Simulation summary

TaSiAs (P4/nmm) by PBEsol → lowest optical phonon frequency at Γ (imaginary shown as negative) 93.57 cm-1, orientation-averaged linear thermal expansion coefficient αL(300 K) 7.031 ppm/°C, linear thermal expansion coefficient perpendicular to the c axis at room temperature 7.213 ppm/°C, CTE ∥ c at room temperature 6.665 ppm/°C, average Grüneisen parameter at room temperature 1.567, constant-pressure heat capacity at room temperature 67.92 J/(mol K)
In2GaSb3 (I-4m2) by PET-OMAD-S (machine-learned potential) → lowest optical phonon frequency at Γ (imaginary shown as negative) 44.30 cm-1, orientation-averaged linear thermal expansion coefficient αL(300 K) 6.184 ppm/°C, average Grüneisen parameter at room temperature 0.656, constant-pressure heat capacity at room temperature 145.08 J/(mol K), third-law entropy at 298.15 K 257.10 J/(mol K)
TaMo2 (I4/mmm) by PET-OMAD-S (machine-learned potential) → third-law entropy at 298.15 K 92.46 J/(mol K)
GeZr (Fm-3m, #225) by r2SCAN+rVV10, quasi-harmonic to first order, at constant pressure → constant-pressure heat capacity Cp at room temperature computed with the r2SCAN functional 47.4 J/(mol K)
rock-salt BaO (Fm-3m), at 1.5 GPa by LDA → orientation-averaged linear thermal expansion coefficient αL(300 K) 10.50 ppm/°C, average Grüneisen parameter at room temperature 1.517, constant-pressure heat capacity at room temperature 47.32 J/(mol K), third-law entropy at 298.15 K 69.32 J/(mol K); vs observed: BaO (Fm-3m) at ambient pressure: Grüneisen parameter = 1.56, heat capacity = 47.8 J/(mol K) (298 K), standard entropy = 70.2 J/(mol K) (298 K); BaO (cubic, Fm-3m) at ambient pressure: linear thermal expansion coefficient = 17.8 10⁻⁶/K
hexagonal close-packed Zr by PET-OMAD-S (machine-learned potential) → lowest optical phonon frequency at Γ (imaginary shown as negative) 66.16 cm-1, orientation-averaged linear thermal expansion coefficient αL(300 K) 6.714 ppm/°C, average Grüneisen parameter at room temperature 0.983, constant-pressure heat capacity at room temperature 24.28 J/(mol K), third-law entropy at 298.15 K 39.36 J/(mol K); vs observed: linear thermal expansion coefficient = 5.7 10⁻⁶/K (273 to 373 K), Grüneisen parameter = 0.83, heat capacity = 25.5 J/(mol K) (hcp, 293 K), standard entropy = 38.9 J/(mol K) (hcp, 298 K)
O8PbSrW2 (I-4, #82) by PET-OMAD-S (machine-learned potential) → orientation-averaged linear thermal expansion coefficient αL(300 K) 12.89 ppm/°C, average Grüneisen parameter at room temperature 1.210, constant-pressure heat capacity at room temperature 237.8 J/(mol K), third-law entropy at 298.15 K 312.6 J/(mol K)
Cd2SeS (Cm) by PBEsol → orientation-averaged linear thermal expansion coefficient αL(300 K) 2.965 ppm/°C, average Grüneisen parameter at room temperature 0.339, constant-pressure heat capacity at room temperature 94.60 J/(mol K), third-law entropy at 298.15 K 159.96 J/(mol K)
PbCl2 (Fm-3m) by PBEsol, harmonic, at constant volume → harmonic lattice specific heat at 298 K computed with the PBEsol functional 72.9 J/(mol K); vs observed: PbCl2 (Pnma): heat capacity = 76.99 J/(mol K) (298 K)
LiIrS2 (P-3m1), element: Li by r2SCAN+rVV10, harmonic → edge wavenumber ratio ν_high/ν_low for the first gap in the r2SCAN lattice vibration spectrum (1 in the absence of a gap) 1, zero-point energy (r2SCAN) 47.3 meV per atom, r2SCAN vibrational entropy at 298 K 96.0 J/(mol K), average vibrational frequency of Li (r2SCAN) 256 cm-1, Li-sublattice mean force constant at the r2SCAN level 29 N/m, square root of the one-axis MSD of lithium atoms at 0 K calculated with the r²SCAN functional 0.1014 angstrom
w-BN (P63mc), at 8 GPa by PET-OMAD-S (machine-learned potential) → lowest optical phonon frequency at Γ (imaginary shown as negative) 446.2 cm-1, orientation-averaged linear thermal expansion coefficient αL(300 K) 1.433 ppm/°C, linear thermal expansion coefficient perpendicular to the c axis at room temperature 1.187 ppm/°C, CTE ∥ c at room temperature 1.926 ppm/°C, average Grüneisen parameter at room temperature 0.729, constant-pressure heat capacity at room temperature 16.516 J/(mol K); vs observed: BN (w-BN (wurtzite), P63mc) at ambient pressure: heat capacity = 16.51 J/(mol K) (300 K); BN (wurtzite (w-BN), P63mc) at ambient pressure: linear thermal expansion coefficient = 2.7 10⁻⁶/K; BN (wurtzite, P63mc) at ambient pressure: linear thermal expansion coefficient = 2.3 10⁻⁶/K (in the basal plane, 300 K), linear thermal expansion coefficient = 2.7 10⁻⁶/K (along c, 300 K)
L21 Ni2SnTi, at 6 GPa by PBEsol → lowest optical phonon frequency at Γ (imaginary shown as negative) 130.8 cm-1, orientation-averaged linear thermal expansion coefficient αL(300 K) 13.65 ppm/°C, average Grüneisen parameter at room temperature 2.769, constant-pressure heat capacity at room temperature 98.92 J/(mol K), third-law entropy at 298.15 K 142.32 J/(mol K); vs observed: Ni2SnTi (cubic full Heusler, Fm-3m) at ambient pressure: linear thermal expansion coefficient = 13.3 10⁻⁶/K (295 K, dilatometry)
F4PbSr (P4/mmm, #123) by r2SCAN+rVV10, harmonic → edge wavenumber ratio ν_high/ν_low for the first gap in the r2SCAN lattice vibration spectrum (1 in the absence of a gap) 1, zero-point energy (r2SCAN) 35.3 meV per atom, r2SCAN vibrational entropy at 298 K 187.2 J/(mol K), molar heat capacity at constant volume at 298 K (harmonic, r²SCAN) 138.0 J/(mol K)
α′-Ag3In, at 2.5 GPa by PET-OMAD-S (machine-learned potential) → lowest optical phonon frequency at Γ (imaginary shown as negative) 97.36 cm-1, orientation-averaged linear thermal expansion coefficient αL(300 K) 22.16 ppm/°C, average Grüneisen parameter at room temperature 2.913, constant-pressure heat capacity at room temperature 103.08 J/(mol K), third-law entropy at 298.15 K 175.24 J/(mol K); vs observed: Ag3In (alloy, P63/mmc) at ambient pressure: linear thermal expansion coefficient = 18.63 10⁻⁶/K (343 to 523 K, thermomechanical analysis)
rock-salt CaO, at 16 GPa by PET-OMAD-S (machine-learned potential) → orientation-averaged linear thermal expansion coefficient αL(300 K) 7.094 ppm/°C, average Grüneisen parameter at room temperature 1.355, constant-pressure heat capacity at room temperature 40.38 J/(mol K), third-law entropy at 298.15 K 34.78 J/(mol K); vs observed: CaO (Fm-3m) at ambient pressure: Grüneisen parameter = 1.27; CaO (cubic, Fm-3m) at ambient pressure: standard entropy = 38.1 J/(mol K) (298 K); CaO (lime, Fm-3m) at ambient pressure: heat capacity = 42.8 J/(mol K) (298 K); CaO (rock salt, Fm-3m) at ambient pressure: linear thermal expansion coefficient = 13.8 10⁻⁶/K
hexagonal close-packed Ru by PBEsol → lowest optical phonon frequency at Γ (imaginary shown as negative) 196.4 cm-1, orientation-averaged linear thermal expansion coefficient αL(300 K) 5.775 ppm/°C, linear thermal expansion coefficient perpendicular to the c axis at room temperature 5.195 ppm/°C, CTE ∥ c at room temperature 6.935 ppm/°C, average Grüneisen parameter at room temperature 2.060, constant-pressure heat capacity at room temperature 23.78 J/(mol K); vs observed: linear thermal expansion coefficient = 6.4 10⁻⁶/K (298 K), linear thermal expansion coefficient = 6.7 10⁻⁶/K (hcp, in the basal plane, 300 K), linear thermal expansion coefficient = 8.6 10⁻⁶/K (hexagonal, along c, 298 K), heat capacity = 24.1 J/(mol K) (hexagonal, 298 K)
Be3CoIrNi (Cmcm, #63), element: Ni by a learned potential, harmonic, at constant volume, on a structure that the potential relaxed and DFT didn't → MLIP harmonic CV(298 K) 118.2 J/(mol K)
Al3BaGe3H3Sr2 (R3, #146) by PBEsol → mean electronic dielectric constant ε∞ 14.60, orientation-averaged linear thermal expansion coefficient αL(300 K) 13.48 ppm/°C, average Grüneisen parameter at room temperature 1.187, constant-pressure heat capacity at room temperature 229.3 J/(mol K), third-law entropy at 298.15 K 313.2 J/(mol K), mean long-wavelength refractive index 3.821
HfHgBi (P4/nmm) by PET-MAD, harmonic, on a structure that the potential relaxed and DFT didn't → edge ratio ν_high/ν_low of the lowest-lying vibrational band gap predicted by an ML potential (1 for a gapless spectrum) 1, EZP (ML potential) 14.8 meV per atom, vibrational entropy at 298 K from a machine-learning potential 153.3 J/(mol K)
IrSnZr (Pnma, #62), element: Sn by a learned potential, harmonic, at constant volume, on a structure that the potential relaxed and DFT didn't → MLIP harmonic CV(298 K) 71.7 J/(mol K)
SrAg2Si2 (I4/mmm) by PBEsol → lowest optical phonon frequency at Γ (imaginary shown as negative) 90.66 cm-1, orientation-averaged linear thermal expansion coefficient αL(300 K) 14.92 ppm/°C, average Grüneisen parameter at room temperature 1.870, constant-pressure heat capacity at room temperature 120.60 J/(mol K), third-law entropy at 298.15 K 175.00 J/(mol K)
B4Cs2O7 (Fdd2, #43) by a learned potential, harmonic, on a structure that the potential relaxed and DFT didn't → edge ratio ν_high/ν_low of the lowest-lying vibrational band gap predicted by an ML potential (1 for a gapless spectrum) 1.07, EZP (ML potential) 110.7 meV per atom, vibrational entropy at 298 K from a machine-learning potential 233 J/(mol K)
LiLuO2 (I4_1/amd, #141) by PBEsol, harmonic, at constant volume → harmonic lattice specific heat at 298 K computed with the PBEsol functional 82.4 J/(mol K)
3R-CaGe2 (R-3m, #166) by PET-OMAD-S (machine-learned potential) → third-law entropy at 298.15 K 102.33 J/(mol K)